First-principles data

When IrV3 (Pm-3n) is measured, the volume is 13.70 Å³/atom (diffraction). r2SCAN meta-GGA gives A15 IrV3 a volume at 300 K of 13.54 Å³/atom, a density at 300 K of 10.58 g/cm³, a static bulk modulus of 256 GPa, a bulk modulus at 0 K of 253 GPa, a bulk modulus at 300 K of 250 GPa and a heat capacity at constant pressure at 300 K of 93.2 J/(mol K).

Experiment gives Cu2FeSiS4 (Pmn21) a density of 3.85 g/cm³ (orthorhombic, calculated from X-ray cell). r2SCAN meta-GGA predicts that Cu2FeSiS4 (Pmn21) has a volume at 300 K of 18.08 Å³/atom, a density at 300 K of 3.90 g/cm³, a static bulk modulus of 85 GPa, a bulk modulus at 0 K of 83 GPa, a bulk modulus at 300 K of 82 GPa and a heat capacity at constant pressure at 300 K of 176.8 J/(mol K).

r2SCAN meta-GGA gives BaSi4O9 (P-6c2) a volume at 300 K of 12.39 Å³/atom, a density at 300 K of 3.77 g/cm³, a static bulk modulus of 146 GPa, a bulk modulus at 0 K of 143 GPa, a bulk modulus at 300 K of 142 GPa and a heat capacity at constant pressure at 300 K of 218 J/(mol K).

In the lab, In4GeS4 (Pa-3) shows a volume of 24.75 Å³/atom (diffraction). r2SCAN meta-GGA predicts that In4GeS4 (Pa-3, no. 205) has a volume at 300 K of 26.07 Å³/atom, a density at 300 K of 4.67 g/cm³, a static bulk modulus of 33 GPa, a bulk modulus at 0 K of 32 GPa, a bulk modulus at 300 K of 32 GPa and a heat capacity at constant pressure at 300 K of 208.8 J/(mol K).

As measured, CoAl (Pm-3m) has a density of 6.14 g/cm³ (B2, from lattice parameters) and a bulk modulus of 162 GPa. r2SCAN meta-GGA predicts that B2 CoAl (Pm-3m) has a volume at 300 K of 11.51 Å³/atom, a density at 300 K of 6.20 g/cm³, a static bulk modulus of 173 GPa, a bulk modulus at 0 K of 168 GPa, a bulk modulus at 300 K of 165 GPa and a heat capacity at constant pressure at 300 K of 43.6 J/(mol K).

Measurements on TeO3 (R-3c) find a volume of 11.35 Å³/atom (diffraction) and a density of 5.07 g/cm³. r2SCAN meta-GGA predicts that beta-TeO3 has a volume at 300 K of 11.69 Å³/atom, a density at 300 K of 6.24 g/cm³, a static bulk modulus of 104 GPa, a bulk modulus at 0 K of 100 GPa, a bulk modulus at 300 K of 99 GPa and a heat capacity at constant pressure at 300 K of 71.6 J/(mol K).

r2SCAN meta-GGA predicts that ordered Cd0.25Zn0.75S (P-43m, no. 215) has a volume at 300 K of 21.10 Å³/atom, a density at 300 K of 4.30 g/cm³, a static bulk modulus of 73 GPa, a bulk modulus at 0 K of 72 GPa, a bulk modulus at 300 K of 71 GPa and a heat capacity at constant pressure at 300 K of 45.6 J/(mol K).

In experiments on ZrGeO4 (I41/a), the volume is 10.41 Å³/atom (diffraction) and the bulk modulus is 238 GPa (high-pressure angle-dispersive powder X-ray diffraction). r2SCAN meta-GGA predicts that scheelite-type ZrGeO4 has a volume at 300 K of 10.57 Å³/atom, a density at 300 K of 5.96 g/cm³, a static bulk modulus of 225 GPa, a bulk modulus at 0 K of 219 GPa, a bulk modulus at 300 K of 217 GPa and a heat capacity at constant pressure at 300 K of 108.0 J/(mol K).

When Mg3BN3 (P63/mmc) is measured, the volume is 12.46 Å³/atom (diffraction). When Mg3BN3 (tetragonal, high-pressure phase) is measured, the density is 2.8 g/cm³ (calculated from lattice parameters). r2SCAN meta-GGA predicts that Mg3BN3 (P4/mmm, no. 123) has a volume at 300 K of 10.84 Å³/atom, a density at 300 K of 2.75 g/cm³, a static bulk modulus of 124 GPa, a bulk modulus at 0 K of 120 GPa, a bulk modulus at 300 K of 117 GPa and a heat capacity at constant pressure at 300 K of 124.6 J/(mol K).

r2SCAN meta-GGA gives Ru2Ca2O7 (Fd-3m, no. 227) a volume at 300 K of 12.18 Å³/atom, a density at 300 K of 4.89 g/cm³, a static bulk modulus of 168 GPa, a bulk modulus at 0 K of 164 GPa, a bulk modulus at 300 K of 162 GPa and a heat capacity at constant pressure at 300 K of 219 J/(mol K).

r2SCAN meta-GGA predicts that AgCu7 (Fm-3m, no. 225) has a volume at 300 K of 12.43 Å³/atom, a density at 300 K of 9.23 g/cm³, a static bulk modulus of 151 GPa, a bulk modulus at 0 K of 148 GPa, a bulk modulus at 300 K of 141 GPa and a heat capacity at constant pressure at 300 K of 197.6 J/(mol K).

r2SCAN meta-GGA gives Sc2Se2S (C2/m, no. 12) a volume at 300 K of 23.46 Å³/atom, a density at 300 K of 3.96 g/cm³, a static bulk modulus of 55 GPa, a bulk modulus at 0 K of 54 GPa, a bulk modulus at 300 K of 52 GPa and a heat capacity at constant pressure at 300 K of 117.5 J/(mol K).

In the lab, W (Pm-3n) shows a volume of 16.42 Å³/atom (diffraction) and a density of 19.1 g/cm³ (β (A15, Cr3Si type), pycnometric). In the lab, W (Im-3m) shows a heat capacity of 24.71 J/(mol K) (300 K, interpolated between 273 and 373 K). In the lab, W (bcc, Im-3m) shows a bulk modulus of 311 GPa. r2SCAN meta-GGA gives W (Pm-3n) a volume at 300 K of 16.21 Å³/atom, a density at 300 K of 18.83 g/cm³, a static bulk modulus of 315 GPa, a bulk modulus at 0 K of 313 GPa, a bulk modulus at 300 K of 310 GPa and a heat capacity at constant pressure at 300 K of 24.1 J/(mol K).

r2SCAN meta-GGA gives ordered Ga0.5Al1.5O3 (P-1, no. 2) a volume at 300 K of 9.69 Å³/atom, a density at 300 K of 4.23 g/cm³, a static bulk modulus of 198 GPa, a bulk modulus at 0 K of 193 GPa, a bulk modulus at 300 K of 192 GPa and a heat capacity at constant pressure at 300 K of 83.0 J/(mol K).

r2SCAN+rVV10 gives ordered In0.75Ga0.25Sb (P-43m, no. 215) a volume at 300 K of 33.24 Å³/atom, a density at 300 K of 5.63 g/cm³, a static bulk modulus of 48 GPa, a bulk modulus at 0 K of 47 GPa, a bulk modulus at 300 K of 47 GPa and a heat capacity at constant pressure at 300 K of 48.4 J/(mol K).

r2SCAN meta-GGA predicts that ordered Hf0.5Zr0.5O2 (P-4m2, no. 115) has a volume at 300 K of 11.35 Å³/atom, a density at 300 K of 8.14 g/cm³, a static bulk modulus of 188 GPa, a bulk modulus at 0 K of 182 GPa, a bulk modulus at 300 K of 176 GPa and a heat capacity at constant pressure at 300 K of 58.2 J/(mol K).